Simulation summary

## CsHICl (P4/mbm)
an optimally tuned hybrid with spin-orbit coupling results
calculated band gap: 6.0 eV

## MgB2 (P6/mmm), on the lattice of YB2
r2SCAN results
calculated band gap: 0.0 eV
measured: unstrained MgB2 (phase not stated): band gap = 0 eV (a metal, no gap)

## trigonal WReFe (P3m1)
r2SCAN results
calculated band gap: 0.0 eV

## AlBAs2 (P-4m2), -0.5% uniaxial strain along [100]
PW91 results
calculated band gap: 0.6 eV

## hexagonal Cs2KBi (P6_3/mmc)
HSE06 results
calculated band gap: 0.5 eV

## rock-salt BaS, -0.8% biaxial strain in the (110) plane
PBEsol results
calculated band gap: 1.9 eV
measured: unstrained BaS (rock salt, Fm-3m): band gap = 3.8 eV (indirect)

## triclinic AgAuBr4 (P-1)
HSEsol results
calculated band gap: 1.2 eV

## trigonal CdHgSTe (11-20) surface (P3m1), 6.5 Å film
PBE results
calculated band gap: 1.5 eV

## orthorhombic InCl (Cmcm)
TASK results
calculated band gap: 2.1 eV

## cubic LiF (Fm-3m)
HSE06@PBE results
calculated band gap: 11.4 eV
measured: band gap = 14.2 eV

## cubic LiH (Fm-3m), at 5 GPa
r²SCAN+D3(BJ) results
calculated band gap: 3.5 eV

## wurtzite ZnS, +1.6% biaxial strain in the (0001) plane, other dimensions held
HSE03 results
calculated band gap: 3.2 eV
measured: unstrained ZnS (2H, P63mc): band gap = 3.91 eV (2 K, gap at Gamma)

## monoclinic FeAlO2(OH)2 (Pm)
r²SCAN+rVV10 results
calculated band gap: 1.9 eV

## tetragonal Rb2BaSnPo4 (I-42m)
HSE06 results
calculated band gap: 1.3 eV

## cubic LaPb3 (Pm-3m), at 4 GPa
PBEsol results
calculated band gap: 0.0 eV
measured: LaPb3 (Pm-3m) at ambient pressure: band gap = 0 eV (a metal, no gap)

## orthorhombic KHgScSe3 (Cmcm)
r²SCAN+rVV10 results
calculated band gap: 1.6 eV

## GdNi4B (P6/mmm)
r2SCAN results
calculated band gap: 0.0 eV

## α-PbSnF4 (P4/nmm)
G0W0 with spin-orbit coupling results
calculated band gap: 5.2 eV
measured: PbSnF4 (fluorite, Fm-3m): band gap = 3.5 eV (quenched to room temperature)

## tetragonal B2NP (P-4m2)
r2SCAN results
calculated band gap: 1.5 eV

## galena (PbS) (Fm-3m), at 2 GPa
WC results
remark: doubtful: the gap is so narrow that the bands may be crossed or inverted
calculated band gap: 0.1 eV
measured: PbS (Fm-3m) at ambient pressure: band gap = 0.42 eV (300 K)

## rutile SnO2
r2SCAN results
calculated band gap: 1.7 eV
measured: band gap = 3.8 eV (rutile, powder, UV-vis-NIR diffuse reflectance)

## Ge2HS4Cl (P1)
r²SCAN+D4 results
calculated band gap: 3.3 eV

## orthorhombic AlO(OH) (Pmn2_1)
HSE06 results
calculated band gap: 7.7 eV

## RbAcZr2O6 (Pmn21)
r2SCAN results
calculated band gap: 4.0 eV

## hexagonal ordered Sr0.5Ca0.5As (P-62m)
DD-RSH-CAM with spin-orbit coupling results
calculated band gap: 0.8 eV

## zinc-blende GaAs (F-43m)
GW (G0W0@PBE) results
calculated band gap: 0.6 eV
measured: band gap = 1.43 eV (sphalerite, at Γ)

## tetragonal Na2ZnSnS4
HSE06 results
calculated band gap: 3.1 eV
measured: band gap = 3.1 eV (tetragonal)

## CaTa2S4 (Pnnm)
HSE06 results
calculated band gap: 0.8 eV

## hexagonal Rb3Sb (P63/mmc)
HSEsol results
calculated band gap: 0.6 eV
measured: Rb3Sb (β, Fm-3m): band gap = 1.0 eV

## monoclinic GaTaO4 (C2/m)
DD-r²SCANH with spin-orbit coupling results
calculated band gap: 7.0 eV
measured: GaTaO4 (P2/c): band gap = 4.61 eV (powder, diffuse reflectance)

## hexagonal WBe2C2 (P6_3/mmc)
r²SCAN+rVV10 results
calculated band gap: 0.0 eV

## trigonal Rb3Cl2F5 (P-3m1)
r2SCAN results
calculated band gap: 3.9 eV